Computed values

formula	symmetry	case	functional	estimated photon energy of 5d → 4f emission from trivalent cerium [eV]
GdNaCs2HF5	Amm2	site: Gd1	an estimate of Ce³⁺'s light (PBEsol ΔSCF and a learned potential's force constants, scaled to measurement)	2.44